Computed values

Within r2SCAN+rVV10, ZnGa2TeSe3 in P1 is found to have a shear modulus of elasticity of 26.5 GPa, an elastic modulus of 66.3 GPa, a ν of 0.25, a crystal density of 5.33 g/cm³, a modulus of hydrostatic compression of 44.1 GPa and a universal anisotropy of 0.98. Within r2SCAN, Sr<sub>2</sub>PtGa<sub>4</sub>Ge<sub>3</sub> in P-4m2 is found to have an electronic DOS at the Fermi energy of 0.26 per eV per atom. The (101) face of TbIrSi in Pnma was studied in r2SCAN, where its surface energy equals 1.27 J/m2. ZnSiAs2 in R3m (at 6 GPa) was studied in HSE06, where its theoretical energy band gap equals 0.00 eV. Measurements on ZnSiAs2 (I-42d) at ambient pressure find a band gap of 1.7 eV.